Calculations on hexagonal Ni₂SnTe₂ (No. 194) with r2SCAN+rVV10 yield a net spin moment of 0.00 μB per atom. With r²SCAN, we obtain for hexagonal HfMoC₂ (No. 194) a theoretical density of 11.08 g cm⁻³, an E_hull (compound itself excluded from the hull) of -6 meV atom⁻¹, a cohesive energy (E_coh) of 7.44 eV atom⁻¹ and a DOS at E_F of 0.03 per eV per atom. Calculations on monoclinic VMoSb₄ (No. 8) with r²SCAN yield a magnitude of the spin contribution to the vanadium magnetic moment in the presence of SOC of 1.28 Bohr magnetons and a magnitude of the spin contribution to the molybdenum magnetic moment in the presence of SOC of 0.22 Bohr magnetons. Calculations on orthorhombic Bi₃GeS₆ (No. 36) with r2SCAN+rVV10 yield a Bi 6s electron count per atom (filled states) of 2.0, a mean energy of the filled bismuth 6s states measured from the Fermi level of -11.56 eV, a Bi 6p electron count per atom (filled states) of 2.2, a Ge 4s electron count per atom (filled states) of 1.3, a mean energy of the filled germanium 4s states measured from the Fermi level of -11.47 eV and a Ge 4p electron count per atom (filled states) of 2.2. Calculations on a native titanium interstitial in dolomite-type BaTi(BO₃)₂ (No. 148) with r2SCAN with HSE06 band edges (remark: further charges may be stable; The perfect crystal gains by a distortion that a defect or a carrier set off in another calculation, so it is probably unstable at 0 K, and these numbers are for the undistorted form) yield a zero-phonon line for hole capture in charge state +3 of 2.52 eV, a d_FC (hole capture, initial charge state +3) of 1.01 eV, an average phonon energy for hole capture in charge state +3 of 89 meV, a lower bound on the HR factor for hole capture at charge +3 of 11.4, a classical nonradiative hole-trapping barrier (defect charge +3 before capture) of 0.56 eV and a photoluminescence peak energy for radiative recombination of a valence-band hole with the defect in charge state +3 of 1.51 eV. With r2SCAN+U, we obtain for trigonal Mn₂ScO₆ (No. 162) a net spin moment of 0.56 μB per atom. With HSE06+D3(BJ), we obtain for BrF3 (Cmc21) a cell volume per atom of 16.8 Å³/atom. As measured, it has a volume of 16.07 Å³/atom (diffraction). Calculations on Fe4Co4SiGe3 (P-1) with HSE12s (remark: doubtful: it includes the strain energy of another functional's geometry) yield a total energy with respect to the Pm-ordered phase of -5.124 meV atom⁻¹. Calculations on orthorhombic InI₂ (No. 52) with r²SCAN yield an optical dielectric constant calculated with r2SCAN of 4.92. With r²SCAN, we obtain for tetragonal Pd₄ZnAlI (No. 123) a heat of formation of -0.45 eV atom⁻¹. With r²SCAN, we obtain for tetragonal Nb₄FeNi (No. 124) a mean-field ordering temperature of 556 K and a Θ_CW of 556 K. With r2SCAN+rVV10, we obtain for monoclinic Sr₃Cu₂Sb₄ (No. 12) a density of states at the Fermi energy of 0.011 per eV per atom.